Calculated properties

crystal	symmetry	case	experimental value	functional	remark	calculated band gap [eV]
barium scandium aluminum oxide Ba$_3$ScAl$_2$O$_9$	P$\bar{3}$m1, no. 164	-	-	GGA-PBEsol	-	0.00
ordered Hf$_{0.5}$Ti$_{1.5}$SiC$_3$	P3m1, no. 156	+0.8% uniaxial strain along [11-20]	-	B3PW91	-	1.81
yttrium scandium sulfide YScS$_2$	R$\bar{3}$m, no. 166	-	-	r²SCAN	-	0.00
Na$_2$PoI$_6$	I4/m, no. 87	-	-	MVS	-	2.56
FeSeCl$_7$	P1, no. 1	-	-	r2SCAN+U+rVV10	-	2.62
Ni-Pt compound Ni$_4$Pt$_3$	R3, no. 146	-	-	r²SCAN	-	0.00
lithium osmium oxide Li$_7$OsO$_6$	P1, no. 1	-	-	HSE	-	2.83
Ca-Ir-Zn compound Ca$_5$Ir$_2$Zn$_5$	C2/m, no. 12	-	-	r²SCAN	-	0.00
Mg2Si	Fm-3m	+1% biaxial strain in the (111) plane	unstrained Mg2Si (Fm-3m): band gap 0.78 eV (optical indirect gap)	r²SCAN	-	0.40
BaCaNi2Si2	P4mm	-	-	HSE	-	0.00
zinc-blende beryllium selenide	-	+2.4% biaxial strain in the (111) plane, other dimensions held	unstrained BeSe (adamantine, F-43m): band gap 4.3 eV (300 K)	CAM-B3LYP	-	6.46
C20H13ClS	P-1	-	-	r2SCAN+rVV10	-	1.79
C$_{18}$H$_{16}$O$_4$S$_2$	P$\bar{1}$, no. 2	-	-	HSE	-	1.63
La$_4$Sb$_2$N$_2$S	C2/m, no. 12	-	-	HSE	-	0.00
Y-Ru-Sn compound Y$_2$RuSn	P4/mmm, no. 123	-	-	HSE	-	0.00
Cd4MnPd5	P4/mmm	no spin	-	v2-sregTM	-	0.00
ordered Al$_{0.5}$Ga$_{0.5}$N	P3m1, no. 156	P3m1 order with 25% unlike pairs	-	r2SCAN+D3(BJ)	-	3.24
thallium ruthenium fluoride TlRuF$_6$	R$\bar{3}$m, no. 166	-	-	HSE	-	2.70
PbRb$_2$Te$_3$O$_{12}$	R$\bar{3}$m, no. 166	-	-	HSE	-	2.33
Sc5GeSeS4	C2/m	+1.2% biaxial strain in the (010) plane	-	HSE	-	0.00
C$_8$H$_{21}$O$_4$PS	P$\bar{1}$, no. 2	-	-	r2SCAN+rVV10	-	5.89
Tb-Au-In compound TbAuIn$_2$	Cmcm, no. 63	-	-	r²SCAN	4f levels left out	0.00
TiSi$_3$C$_4$	Cm, no. 8	(010) slab, 7.8 Å film	-	GGA-PBEsol	-	1.06
Mg$_4$CN$_4$	Pnma, no. 62	-	-	evGW0	-	4.07